Calculated properties

crystal; space group; system; measured; method; result
monoclinic Ba₂Pd₆GeSb; #12; -; -; r2SCAN; volume per atom 23 Å³/atom
LiFeV(P2O7)2; P1; -; -; r2SCAN+U; volume per atom 12 Å³/atom
trigonal Rb₃SrCd₂F₉; #164; -; -; r2SCAN; "number of electrons in occupied 4p states per Rb atom 6.0; occupied Rb 4p band center relative to the valence band maximum -8.16 eV; number of electrons in occupied 4d states per Cd atom 9.9; occupied Cd 4d band center relative to the valence band maximum -4.82 eV; number of electrons in occupied 2p states per F atom 5.8; occupied F 2p band center relative to the valence band maximum -1.62 eV"
tetragonal iridium oxide (IrO₂); #136; +1% uniaxial strain along [100]; unstrained IrO2 (P42/mnm): volume = 10.68 Å³/atom (diffraction); HSE06; volume per atom 10 Å³/atom